{"compound": "Be2MnF6", "space_group": "C2/c", "method": "r²SCAN+U", "θ_CW [K]": 4.1}
{"compound": "Cr4OF11", "space_group": "No. 3", "method": "r²SCAN+U", "θ_CW [K]": 564}
{"compound": "Ba4MnSn3O12", "space_group": "Im-3m", "method": "r²SCAN+U", "θ_CW [K]": 1.1}
{"compound": "RuPd7Pt4", "space_group": "No. 164", "method": "r²SCAN", "θ_CW [K]": 227, "magnon bandwidth W [meV]": 564}
{"compound": "Ti4AuAlC2", "space_group": "No. 187", "method": "r²SCAN", "θ_CW [K]": 25}
{"compound": "ScTi2Te4", "space_group": "No. 12", "method": "r²SCAN", "θ_CW [K]": 288}
{"compound": "BaRuF6", "space_group": "No. 2", "method": "r²SCAN", "θ_CW [K]": 1.3}
{"compound": "Co4B6O13", "space_group": "No. 217", "method": "r²SCAN+U", "θ_CW [K]": -74, "experimental value": "Curie-Weiss temperature = -190 K (fitted above 100 K, from the magnetic susceptibility, on a single crystal)"}